## Ca2CrF8 [P-1]
HSE06 hybrid DFT results
computed band gap: 3.16 eV

## Al3GaN4 [Pmn21]
DSH results
computed band gap: 5.74 eV
expt.: Al3GaN4 (alloy, P63mc): band gap 5.2 eV (film, doped, 295 K, photoluminescence)

## IrCoSb2O8 [P-1], +1.5% biaxial (010) strain at constant perpendicular cell length
DFT-LDA results
computed band gap: 0.00 eV

## HfCe2K3S6 [C2/m]
r²SCAN+rVV10 results
computed band gap: 0.00 eV

## Ti2Si2O7 [C2/m], spin-restricted
r²SCANh results
computed band gap: 1.49 eV

## RhPtSrO6 [P312]
r2SCAN meta-GGA results
computed band gap: 0.11 eV

## TaCs3S2Po2 [Fmm2]
revM06 results
computed band gap: 3.84 eV

## LiSb3O8 [C2/c]
r2SCAN meta-GGA results
computed band gap: 2.22 eV

## AlIn2N3 [Cmc21]
HSE06 hybrid DFT results
computed band gap: 2.06 eV

## Al2Ba2P2O [I4/mmm]
SCAN results
computed band gap: 0.00 eV

## Al4BaSe7 [Pc]
optB88-vdW results
computed band gap: 2.46 eV

## Cu3SbTe4 [P-43m]
HSE06 hybrid DFT results
computed band gap: 0.00 eV

## AgLaSr2Se4 [P2/m]
HSE06 hybrid DFT results
computed band gap: 1.71 eV

## IrNdSi [P213]
r2SCAN meta-GGA results
remark: 4f levels left out
computed band gap: 0.00 eV

## hexagonal magnesium diboride, -3% axial strain in the [11-20] direction
TPSS results
computed band gap: 0.00 eV
expt.: unstrained MgB2 (P6/mmm): band gap 0 eV (a metal, no gap)

## Li5IrO5 [C2/m]
HSE06 hybrid DFT results
computed band gap: 0.00 eV

## Ni2ZrCN4 [R-3m]
r²SCAN+rVV10 results
computed band gap: 0.75 eV

## Al4Zn5 [I4/mmm]
r2SCAN meta-GGA results
computed band gap: 0.00 eV

## Au2Pt [P-3m1]
HSE06 hybrid DFT results
computed band gap: 0.00 eV

## Cu3Er3Sb4 [I-43d]
r2SCAN meta-GGA results
remark: 4f levels left out
computed band gap: 0.47 eV

## NiPtZr2Si4 [Pm], biaxially strained by +3% in the (100) plane
DFT (PBEsol) results
computed band gap: 0.00 eV

## HgInSeI [P3m1]
HSE06 hybrid DFT results
computed band gap: 1.36 eV

## AlRuFeV [F-43m]
r2SCAN meta-GGA results
computed band gap: 0.00 eV

## Ni8AuPtV2 [P-4m2]
rVV10 results
computed band gap: 0.00 eV

## NbK2F6 [P42/mnm]
HSE06 hybrid DFT results
computed band gap: 2.42 eV

## Al2AgS4 [P-42m]
HISS results
computed band gap: 0.00 eV

## CuGdCsS3 [Cmcm]
HSE06 hybrid DFT results
computed band gap: 0.57 eV

## AlGaK2Te4 [I-4]
HSE06 hybrid DFT results
computed band gap: 2.39 eV

## Ga2Ni4Sc [Fmmm]
r2SCAN meta-GGA results
computed band gap: 0.00 eV

## Zn3SeTe2 [C222], -1.5% biaxial strain in the (001) plane
PBE0 results
computed band gap: 1.90 eV

## CeN [Fm-3m], (110) surface, 5.3 Å film
r2SCAN meta-GGA results
computed band gap: 0.00 eV
expt.: bulk CeN (Fm-3m): band gap 0 eV (a metal, no gap)

## KCsPH [P3m1]
HSE06 hybrid DFT results
computed band gap: 1.99 eV